Computed values

compound & symmetry & case & expt. & method & remark & result \\
\hline
tetragonal Lu$_3$Pd$_7$Au$_2$ & P4/mmm, #123 & spin-orbit: if heavy & - & the Boltzmann equation for a metal (on r2SCAN's electron-phonon coupling, with PBEsol's spin-orbit correction) & - & phonon-limited resistivity at 300 K 4.99 μΩ cm; phonon-limited resistivity at 300 K along the best direction in r2SCAN, with any correction for spin-orbit coupling 4.97 μΩ cm; ratio of the highest to the lowest resistivity by direction in r2SCAN, with any correction for spin-orbit coupling 1.01; mean free path of electrons at 300 K in r2SCAN, with any correction for spin-orbit coupling 64.1 nm; Drude lifetime of the electrons at 300 K in r2SCAN, with any correction for spin-orbit coupling 69.8 fs; resistivity at 300 K of a square wire 8 nm wide in r2SCAN, with any correction for spin-orbit coupling 19.2 μΩ cm \\
Pd8Ga2Si & C2/m & - & - & DFT-r2SCAN & - & resistivity times mean free path along worst axis 21.7 ×10⁻¹⁶ Ω m² \\
half-Heusler TiIrSb & - & - & - & DFT-r2SCAN & - & energy of formation -0.96 eV per atom \\
tetragonal BaIr$_4$Be$_4$ & P4$_2$/n, #86 & - & - & DFT-r2SCAN & - & volume 14.9 Å³ per atom \\
trigonal K$_3$NaCr$_2$Cl$_9$ & P$\bar{3}$m1, #164 & - & - & r2SCAN+U+rVV10 & - & mean electron mass 0.98 electron masses \\
orthorhombic LiIrSn$_4$ & Fmmm, #69 & - & - & DFT-HSE06 & - & density of states within about 0.4 eV of the Fermi level 0.177 states/eV per atom \\
4H-SiC & P63mc & Li on C's site, site 2a at 0 0 0.19 & - & r2SCAN with HSE06 band edges & further charges may be stable & zero phonon line (hole capture at charge +1) 1.61 eV; relaxation energy (hole capture at charge +1) 0.59 eV; mean phonon energy (hole capture at charge +1) 58 meV; lower bound on the Huang Rhys factor (hole capture at charge +1) 10.1; classical barrier to nonradiative capture (hole capture at charge +1) 0.45 eV; emission peak if radiative (hole capture at charge +1) 1.03 eV \\
trigonal MgIr$_2$O$_6$ & P321, #150 & - & - & r2SCAN, for the best-conducting or the mean polarisation & above a zero of ε1 at 2.06 eV that is too damped to count & energy of the lowest plasmon for the best-conducting or the mean polarisation 8.74 eV \\
hexagonal Si$_3$N$_4$(10$\bar{1}$0) with a cubic LaN(100) overlayer & - & - & - & r2SCAN+rVV10 & - & work of separation 2.83 J/m²; shortest distance across 1.71 Å; interface dipole -3.31 eV \\
Cr2RuIr5 & Amm2 & - & - & DFT-r2SCAN & - & mean Bader charge (Cr) 1.07 e; mean Bader charge (Ru) 0.06 e; mean Bader charge (Ir) -0.44 e \\
monoclinic Ti$_3$O$_5$(OH)$_2$ & C2/m, #12 & - & volume 11.31 Å³/atom (300 K, diffraction) & r2SCANh & - & volume 11.6 Å³ per atom \\
trigonal NiAu$_2$Sb$_6$ & P$\bar{3}$1m, #162 & - & - & r2SCAN+rVV10 & - & absorption of a small sphere in water (400 to 700 nm) 11 μm²/μm³; absorption of a small sphere in water (700 to 1350 nm) 2.9 μm²/μm³ \\